With r2SCAN+U, we obtain for monoclinic NiPdGaF$_{6}$ [#15] an E$_{f}$ of -2.17 eV/atom.

Calculations on Rb2ZrF6 [P-3m1] with revPBE yield an average volume per atom of 20.6 Å^3/atom. Experiment gives Rb2ZrF6 (P-3m1) a volume of 17.60 Å³/atom (diffraction).

Calculations on NiAs-type magnesium selenide with DFT-r2SCAN yield a density-of-states mass of conduction electrons of 0.60 mₑ, an effective density of states in the conduction band at 300 K of 1.2e+19 cm⁻³, an energy difference between the first and second conduction bands of 3.96 eV, an effective mass of a hole (m*$_{h}$) of 1.4 mₑ, a valence-band density-of-states effective mass of 3.1 mₑ and an effective DOS N$_{v}$ (T = 300 K) of 1.4e+20 cm⁻³.

Calculations on orthorhombic K$_{2}$LiTiAs$_{2}$ [#72] (at 600 K) with r2SCAN+rVV10 yield a median group velocity of heat-carrying phonons along the direction of highest thermal conductivity of 1.8 km/s and a median τ of heat-carrying phonons along the κ$_{max}$ direction of 4.5 ps.

Calculations on orthorhombic AgTaO$_{2}$(SeO$_{3}$) [#57] with DFT-r2SCAN yield a splitting of the top two valence bands of 0.00 eV.

With DFT-r2SCAN, we obtain for monoclinic La$_{3}$LuO$_{6}$ [#14] a magnetization M of 0.00 Bohr magnetons per atom.

Calculations on triclinic Rb$_{2}$U$_{3}$O$_{8}$(IO$_{3}$)$_{4}$ [#2] with DFT-r2SCAN yield an electron effective mass m* of 35.00 mₑ.

With DFT-r2SCAN, we obtain for BaCu3Zn2 [Cmcm] a L* of 85, a redness (a*) of -2, a color parameter b* of 8 and a C*$_{ab}$ of 8.

Calculations on orthorhombic SrAuBi$_{3}$ [#31] with r2SCAN+rVV10 yield an average volume per atom of 31.3 Å^3/atom.

With r2SCAN with HSE06 band edges, we obtain for F on O's site in ZnSb2O4 [P42/mbc] (site 8h at 0.14 0.4 0) a (0/+) CTL above the VBM of 3.13 eV, a (0/+) CTL below the CBM of 0.49 eV, a (-/0) CTL above the VBM of 3.33 eV and a (-/0) CTL below the CBM of 0.30 eV.

With rVV10, we obtain for orthorhombic Br$_{3}$F [#36] an E$_{f}$ of -0.60 eV/atom.

With DFT-r2SCAN, we obtain for tetragonal TbV$_{4}$Fe$_{8}$ [#139] an average Bader volume of Tb of 16.2 Å³, an average Bader volume of V of 11.6 Å³ and an average Bader volume of Fe of 14.2 Å³.

With DFT-r2SCAN, we obtain for K3PuO4(OH)2·2H2O [P21/c] a density-of-states mass of conduction electrons of 14 mₑ, an effective density of states in the conduction band at 300 K of 1.3e+21 cm⁻³, a ΔE to next CB (same spin) of 0.00 eV, an energy separation to the opposite-spin conduction band minimum of 0.06 eV, a valence-band density-of-states effective mass of 30 mₑ and an effective DOS N$_{v}$ (T = 300 K) of 4.2e+21 cm⁻³.

Calculations on the Mössbauer signal from 121Sb nuclei in monoclinic Ba$_{2}$Sn$_{2}$Sb$_{2}$P [#12] with r2SCAN+rVV10 yield a δ(Sb) relative to InSb of -0.39 mm/s, an electric quadrupole interaction parameter eQV_zz for antimony of 9.88 mm/s, a zz component of the Sb electric-field-gradient tensor in its principal axis system of -22.5 ×10²¹ V/m² and a (V$_{xx}$ − V$_{yy}$)/V$_{zz}$ at the Sb site of 0.27.

Calculations on Hf3ZrP4 [P3m1] with DFT-r2SCAN yield a G of 88.9 GPa, a Young's modulus E of 223 GPa, a Poisson's ratio of 0.25, a crystallographic density D$_{x}$ of 8.58 g cm⁻³, a hydrostatic bulk modulus of 149 GPa and a universal elastic anisotropy (A$_{U}$) of 0.65.

With DFT-r2SCAN, we obtain for tetragonal Ba$_{2}$MgPt$_{4}$Sn$_{3}$ [#115] a zz component of the Ba electric-field-gradient tensor in its principal axis system of -3.21 ×10²¹ V/m², a (V$_{xx}$ − V$_{yy}$)/V$_{zz}$ at the Ba site of 0.12, an abs(C$_{Q}$) for Ba of 18.3 MHz, a highest nuclear quadrupole resonance frequency of barium of 9.19 MHz, a zz component of the Mg electric-field-gradient tensor in its principal axis system of 1.26 ×10²¹ V/m² and a (V$_{xx}$ − V$_{yy}$)/V$_{zz}$ at the Mg site of 0.00.